We ran GAM on Va_Sc^{0} (next to 12 Al, 1 Hf and 3 Sc) in Sc3HfAl8 (Cm) (36-atom cell) and found that its density of states within about 0.4 eV of the Fermi level is 0.495 states/eV per atom.
When orthorhombic MnCoSi (+1% uniaxial strain along [010]) is calculated with PBEsol, the density of states within about 0.4 eV of the Fermi level is 0.719 states/eV per atom, the spin polarisation near the Fermi level is -20.69 %, the largest spin moment on one atom is 2.751 μB, the energy relative to the unstrained cell is 0.588 meV/atom and the uniaxial stress, positive in tension is 1.942 GPa. As measured, unstrained MnCoSi (TiNiSi type, Pnma) has an ordered moment of 2.6 μB (for Mn).
When HfTaNb4N6 (P-6m2) is calculated with rMS-RPBEl, the density of states within about 0.4 eV of the Fermi level is 0.235 states/eV per atom.
When Mn4BC (P4/mbm) is calculated with PBEsol, the density of states within about 0.4 eV of the Fermi level is 1.073 states/eV per atom.
When Cu_Si in Fe5Si3 (P6_3/mcm) (1 in 12) is calculated with PBEsol, the density of states within about 0.4 eV of the Fermi level is 0.905 states/eV per atom, the spin polarisation near the Fermi level is -36.61 %, the net spin moment of the cell is 31.63 μB and the largest spin moment on one atom is 2.279 μB.
We ran HSE06 on Cr_Ti^{0} in Cu2Ti3CrS8 (R-3m) (28-atom cell) (remark: not the ground state) and found that its density of states within about 0.4 eV of the Fermi level is 0.126 states/eV per atom and its largest spin moment on one atom is 2.946 μB.
We ran BEEF-vdW on Ge_Si (3-fold site) in Hf2Ni2Si3 (P2_1/m) (1 in 12) and found that its density of states within about 0.4 eV of the Fermi level is 0.414 states/eV per atom.
We ran r²SCAN on V2Cu2AlIn (P4mm) (1 + 1 superlattice) and found that its density of states within about 0.4 eV of the Fermi level is 0.532 states/eV per atom.
When AgIn2NiSb2 (F222) is calculated with PBEsol (remark: doubtful: it relaxed to a cell whose proportions differ from the given one's by over 8%), the density of states within about 0.4 eV of the Fermi level is 0.461 states/eV per atom and the highest zone-centre vibration of the computed cell is 171.3 cm⁻¹.
We ran HSE06 on Va_Ga^{0} (site 3 of 3) in Y2PdAu3Ga4 (P-4m2) (30-atom cell) and found that its density of states within about 0.4 eV of the Fermi level is 0.371 states/eV per atom.
When Sr_La (next to 4 Al and 4 Mg) in MgLa3Al2 (P-3m1) (1 in 18) is calculated with r2SCAN+SOC, the density of states within about 0.4 eV of the Fermi level is 0.697 states/eV per atom.
We ran PBEsol on Ni2Pd2Au3In2 (Cm) and found that its density of states within about 0.4 eV of the Fermi level is 0.569 states/eV per atom, its shear modulus (Hill average) is 36.41 GPa, its Young's modulus (Hill average) is 101.8 GPa, its highest zone-centre vibration of the computed cell is 195.8 cm⁻¹, its energy of mixing from Pd4Au3In2 and Ni4Au3In2 in the C2/m structure is 22.21 meV/atom and its Poisson's ratio (Hill average) is 0.398.
We ran WC on L12 CrPt3 (Pm-3m) and found that its density of states within about 0.4 eV of the Fermi level is 1.097 states/eV per atom, its spin polarisation near the Fermi level is 56.94 % and its largest spin moment on one atom is 2.882 μB. Experimentally, it has an ordered moment of 2.88 μB (for Cr, polarized neutron diffraction).
We ran HSE06 on BaNi2Cu3 (Cmcm) and found that its density of states within about 0.4 eV of the Fermi level is 0.394 states/eV per atom.
When Sb_Bi in Sr2Ti2Bi2OF2 (Fmmm) (1 in 8) is calculated with HSE12 (remark: doubtful: the cell isn't fully relaxed), the density of states within about 0.4 eV of the Fermi level is 0.032 states/eV per atom.
We ran AM05 on In4Co4BiSb3 (P-43m) and found that its density of states within about 0.4 eV of the Fermi level is 0.741 states/eV per atom.
We ran r²SCAN on Cu_Ru in Ru3Ir (P6_3/mmc) (1 in 18) and found that its density of states within about 0.4 eV of the Fermi level is 0.846 states/eV per atom.
We ran optB88-vdW on AgLaPdPtAl2 (P2/m) (1 + 1 superlattice) and found that its density of states within about 0.4 eV of the Fermi level is 0.526 states/eV per atom.
When a neutral N vacancy (site 4 of 4) in V2W3CN4 (P3m1) (40-atom cell) is calculated with r2SCAN+SOC, the density of states within about 0.4 eV of the Fermi level is 0.294 states/eV per atom.
When RuCo2Rh6 (Immm) is calculated with PBEsol, the density of states within about 0.4 eV of the Fermi level is 1.422 states/eV per atom, the spin polarisation near the Fermi level is 0.38 %, the largest spin moment on one atom is 0.802 μB and the energy of mixing from RuRh8 and RuCo8 in the I4/mmm structure is 44.14 meV/atom.
We ran LDA on In5Ga3As8 (C2/m) (on the lattice of In5Ga3Sb8) and found that its density of states within about 0.4 eV of the Fermi level is 0.484 states/eV per atom.
We ran HSE06 on Rh4Pt6Ni2CuAu3 (P1) and found that its density of states within about 0.4 eV of the Fermi level is 0.456 states/eV per atom, its spin polarisation near the Fermi level is -40.80 % and its largest spin moment on one atom is 1.316 μB.
We ran r²SCAN on Sb_As (9-fold site) in SrRh6As4 (P-6m2) (1 in 12) and found that its density of states within about 0.4 eV of the Fermi level is 0.468 states/eV per atom.
We ran HSE06 on Al3SbAs2 (P-3m1) (P3m1 order with 33% unlike pairs) and found that its density of states within about 0.4 eV of the Fermi level is 0.255 states/eV per atom.
We ran optB86b-vdW on Y5NiPb3 (P6_3/mcm) and found that its density of states within about 0.4 eV of the Fermi level is 0.762 states/eV per atom.
When Pb_Al (site 1 of 2) in Ni4ZnAl3 (P4/mmm) (1 in 12) is calculated with r2SCAN+SOC, the density of states within about 0.4 eV of the Fermi level is 0.441 states/eV per atom.
We ran r²SCAN on W_Mo in Nb2MoRu (Fm-3m) (1 in 8) and found that its density of states within about 0.4 eV of the Fermi level is 0.456 states/eV per atom.
We ran PBEsol on Ti5Pb3 (P6_3/mcm) (-1.2% uniaxial strain along [0001]) and found that its density of states within about 0.4 eV of the Fermi level is 1.028 states/eV per atom, its energy relative to the unstrained cell is 1.790 meV/atom and its uniaxial stress, positive in tension is -2.263 GPa.
When TiTeS (Cm) is calculated with rVV10, the density of states within about 0.4 eV of the Fermi level is 0.696 states/eV per atom and the highest zone-centre vibration of the computed cell is 351.7 cm⁻¹.
When SrMgAu2Ge2 (C2/m) is calculated with PBEsol (remark: doubtful), the density of states within about 0.4 eV of the Fermi level is 0.370 states/eV per atom.
We ran PBEsol on TaCrP (P-62m) and found that its density of states within about 0.4 eV of the Fermi level is 0.718 states/eV per atom, its spin polarisation near the Fermi level is 9.47 %, its shear modulus (Hill average) is 124.0 GPa, its Young's modulus (Hill average) is 321.7 GPa, its elastic constant C11 is 421.9 GPa and its elastic constant C12 is 165.1 GPa.
When W3VS7Te (P3m1) (no spin) is calculated with rev-vdW-DF2, the density of states within about 0.4 eV of the Fermi level is 0.260 states/eV per atom and the energy relative to the ferromagnetic start is 44.67 meV per V atom.